| Element | First ionization energy (kJ/mol) |
|---|---|
| Bi | 703 |
| Pd | 804 |